Researchers measured CuH12C4Br4N2 (C2/c, 92 atoms per cell, 295 K, diffraction) and found that its unit cell volume is 1390 Å³.

When MgCO3 (R-3c, hexagonal axes, Z = 6, diffraction) is measured, the unit cell volume is 280 Å³.

When BaTiO3 (E2_1 (perovskite type), Pm-3m, 5 atoms per cell) is measured, the unit cell volume is 63 Å³.

When MnSbPd2 (Fm-3m, Z = 4, diffraction) is measured, the unit cell volume is 264 Å³.

When CsCaF3 (perovskite, Pm-3m, 5 atoms per cell) is measured, the unit cell volume is 92 Å³.

Researchers measured DyNi2Al3 (HoNi2.6Ga2.4 type, P6/mmm, 18 atoms per cell) and found that its unit cell volume is 271 Å³.

When Na3Li3Sc2F12 (garnet, Ia-3d, Z = 8) is measured, the unit cell volume is 2000 Å³.

When Y (hcp, P63/mmc, 2 atoms per cell, 298 K) is measured, the unit cell volume is 66 Å³.